Calculated properties

r2SCAN predicts that PdTiSi (P-6m2, #187) (fixed ScPdSi cell) has a ρλ product along [001] of 16.79 10⁻¹⁶ Ω m².

r2SCAN predicts that GaPdZr (P-6m2, #187) has a mean imaginary part of the interband dielectric function from 800 to 2500 nm of 28.

HSE06 predicts that Al2Ga2Zn13HgS16Cl8 (P-4, #81) has a computed SOC-corrected band gap of 2.85 eV.

r2SCAN+rVV10 gives non-crystalline S0.53Ge0.35Sn0.12 (remark: a learned potential made the glass) a mean Born charge of Ge of 2.23 e, a mean Born charge of S of -2.14 e and a mean Born charge of Sn of 3.04 e.

r2SCAN + SOC gives Ga2Co3Ta (P-3m1, #164) a spin contribution to the magnetization of 0.32 T.

r2SCAN+rVV10 with HSE06 band edges predicts that an I4/mmm CaO2(001)/P-1 HfZrO4(001) [baddeleyite (001)] junction has a valence band step from HfZrO4 to CaO2 of 1.16 eV and a conduction band step from HfZrO4 to CaO2 of 0.898 eV.

r2SCAN+rVV10 predicts that a Pm-3m YPd3(111)/C2/c Ta2O5(100) junction has a shortest distance across the interface of 2.32 Å and an interfacial dipole energy of -0.49 eV.

HSE06 predicts that CuPt-ordered InSb0.5As0.5 (R3m, #160) has a computed SOC-corrected band gap of 0.00 eV. In experiments on InSb0.5As0.5 (alloy, zinc blende, F-43m), the band gap is 0.11 eV (film, 5 K, magneto-infrared transmission).

a search for hops corrected in HSE06 (with a learned potential, which alone relaxed some or all structures) predicts that Ga2Si2O7 (P2_1/c, #14) (ion: Cu, by: interstitial, directions: 1) has a HSE06-calculated migration energy Em of Cu_i along the easiest route of 1.427 eV.

r2SCAN+rVV10 on a learned potential's paths gives Te migration by the vacancy mechanism in rhombohedral Sb2Te3 (R-3m) (charge: -2, path: the easiest that leads in all three directions) a 3D migration barrier of 1.42 eV.

r2SCAN+U predicts that V2AmO5 (Pmmn, #59) has an energy above the convex hull of 52 meV atom⁻¹, a density ρ of 6.78 g/cm^3 and an energy of formation including the spin-orbit interaction of -2.770 eV/atom.

SevenNet-0 (machine-learned potential) predicts that NbW3 (Pmm2, #25) has a bulk modulus B0 of 289 GPa.

r2SCAN predicts that a neutral O vacancy in normal spinel Mg2SnO4 (Fd-3m) (O-rich) has an energy of formation of 3.98 eV.

r2SCAN predicts that AuCo3La3 (P2_1/m, #11) has a density of states at the Fermi level of 0.86 per eV per atom.

r2SCAN predicts that CuAl (Pmmn) has a density of states at the Fermi level of 0.18 per eV per atom.

r2SCAN with HSE06 band edges predicts that substitutional Mg on the La site in WCoLa3O6S3 (P6_3/m, #176) (remark: further charges may be stable) has an emission bandwidth at room temperature for electron capture by a center of charge 0 of 0.37 eV.

HSE06 predicts that the vacancy–Ta complex (V(O)–Ta(Zr)) in monoclinic ZrO2 has an acceptor ionization energy (0/−) of 4.87 eV and a (−/3−) defect level above the top of the valence band of 5.17 eV.

r2SCAN gives RuFe4Ta5 (P4/mmm, #123) a logarithmic volume derivative of the magnetic moment of 2.45 and a bulk modulus (K) of 221 GPa.

r2SCAN+rVV10 gives the (0001) surface of LiTbS2 (R-3m) (remark: 4f levels left out) a depth of the conduction band minimum below the vacuum level in semilocal DFT of 2.65 eV and a surface semilocal ionization energy of 4.80 eV.

r2SCAN + SOC predicts that n-type carriers in Cu4BaAs2 (R-3m, #166) (remark: The undoped crystal's own electrons and holes change the coefficient by 10 μV/K or more up to 10²¹ per cm³ at 300 K, up to 10²¹ at 600 K and up to 10²¹ at 900 K, and the second set's often at heavier doping and lower temperature too. Those values hang on the overlap, and on giving electrons and holes the same relaxation time. r2SCAN can close a real gap) has a S at carrier concentration 1e+18 cm⁻³ and T = 300 K of -5 uV/K, a S at carrier concentration 1e+19 cm⁻³ and T = 300 K of -5 uV/K and a S at carrier concentration 1e+21 cm⁻³ and T = 300 K of -7 uV/K.

r2SCAN gives ordered SnS0.4Se0.6 (I4/mmm, #139) (remark: without LO-TO splitting) a maximum zone-center phonon frequency (no LO-TO splitting) of 183 cm-1.

PBEsol gives Mn2Rh3Ge (P63/mmc) (on the lattice of Mn2Co3Ge) a DOS near EF (about ±0.4 eV) of 0.902 states/eV per atom, a spin polarization near the Fermi level of 4.90 % and a highest spin moment of any atom of 3.267 μ_B.

r2SCAN gives SrSn (Cmcm) a L* of 74, a colour parameter a* of -4, a b* value of 5 and a C*ab of 6.

r2SCAN predicts that Al4Ag2AsPS4 (Pmc2_1, #26) has a formation energy from the elements of -0.81 eV/atom.

r2SCAN gives LiHC2O2 (P-1, #2) a stiffness coefficient c24 of 8.5 GPa, a stiffness coefficient c25 of 2.9 GPa, a stiffness coefficient c26 of -5.7 GPa, a stiffness coefficient c34 of -5.9 GPa, a stiffness coefficient c35 of 43.1 GPa and a stiffness coefficient c36 of 0.7 GPa.

r2SCAN predicts that UNTe (P4/nmm, #129) has a Vzz(N) of -0.18 ×10²¹ V/m², a N-site field-gradient asymmetry parameter of 0.67, a modulus of the nitrogen nuclear quadrupole coupling e²Qq/h of 0.087 MHz, a highest NQR transition frequency for N of 0.079 MHz, a Vzz(Te) of -1.80 ×10²¹ V/m² and a Te-site field-gradient asymmetry parameter of 0.77.

r2SCAN+U shifted to the HSE06 gap predicts that InMgCeCl6 (P-31c, #163) has a n⊥c (λ = 589 nm) of 1.71 and a RI at 589 nm (along c) of 1.70.

r2SCAN+rVV10 shifted to the HSE06 gap gives CeNaPo2 (R-3m, #166) a computed E_onset − Eg of 0.85 eV, a lowest photon energy with direct absorption coefficient α_dir ≥ 10 μm⁻¹ of 2.99 eV, an α_direct at λ = 589 nm of 0.52 per μm and a η_max of an ideal 0.5 μm thick solar cell (direct transitions only) of 10.3 %.

HSE06 predicts that substitutional Te on the As site in Ga6N2P3As (P3m1, #156) (1 out of 4) has a computed HOMO-LUMO energy gap ΔEHL of 0.000 eV.

HSE06 + SOC predicts that a SiGe (Ge content 93.75%)/SiGe (Ge content 40.625%) heterostructure, coherently strained to (001)-oriented Si has a conduction band step from Si0.0625Ge0.9375 to Si0.59375Ge0.40625 of -0.224 eV, a valence band step from Si0.59375Ge0.40625 to Si0.0625Ge0.9375 of 0.557 eV, a computed energy gap of Si0.0625Ge0.9375 of 0.498 eV and a computed energy gap of Si0.59375Ge0.40625 of 0.831 eV.

r2SCAN predicts that Ta2MnTe4 (C2/m, #12) has a logarithmic volume derivative of the magnetic moment of 0.22 and a bulk modulus (K) of 62.0 GPa.

r2SCAN predicts that SnTaRh2 (I4/mmm, #139) has a real part of the dielectric function at 633 nm of 11 and an imaginary dielectric function ε2(633 nm) of 19.